DFT results

hybrid DFT (HSE06) run on F6Fr2KPd [I4/mmm, #139] finished: largest unsigned sphere-projected magnetic moment among palladium sites = 0.62 Bohr magnetons, largest unsigned sphere-projected magnetic moment among fluorine sites = 0.12 Bohr magnetons
hybrid DFT (HSE06) run on Al3GaN4 [C2/m, #12] finished: calculated energy band gap = 4.64 eV; vs lab value: Al0.75Ga0.25N (alloy, wurtzite, P63mc): band gap = 5.25 eV (film, 300 K, deep-UV photoluminescence)
DFT (r2SCAN) run on Ba2BiO4 [P1, #1] finished: shear modulus = 39.9 GPa, tensile modulus = 104 GPa, Poisson ratio (ν) = 0.31, mass density = 7.02 g/cm³, bulk modulus under hydrostatic loading = 89.2 GPa, AU = 0.24
DFT (r2SCAN) run on TiNiGa [P-62m], (0001) surface finished: surface energy = 2.05 J m-2
PET-OMat-S (machine-learned potential) run on PdPtAuCu2 [Cm] finished: ΔHf = -0.09 eV/atom
r²SCAN+U run on MgFe4(PO4)4 [Pm] finished: T_Curie = 66 K, mean-field transition temperature TMF = 122 K, Weiss temperature = -143 K, spin wave (SW) bandwidth WSW = 18 meV, quadratic spin-wave dispersion coefficient = 194 meV Å², exchange stiffness parameter = 0.54 pJ/m
r²SCAN+rVV10 run on GeHgNa2S4 [I-4, #82] finished: Vzz(Ge) = 3.19 ×10²¹ V/m², Ge quadrupolar asymmetry parameter ηQ = 0.00, Ge quadrupolar coupling constant CQ (absolute value) = 15.1 MHz, highest-frequency Ge NQR line = 2.52 MHz, Vzz(S) = 13.4 ×10²¹ V/m², S quadrupolar asymmetry parameter ηQ = 0.74
DFT (r2SCAN) run on Al4CuRu3 [Pmmm, #47] finished: 400–700 nm absorption cross section per volume of a sphere in water in the small-particle limit = 19 μm²/μm³, 700–1350 nm absorption cross section per volume of a sphere in water in the small-particle limit = 7.1 μm²/μm³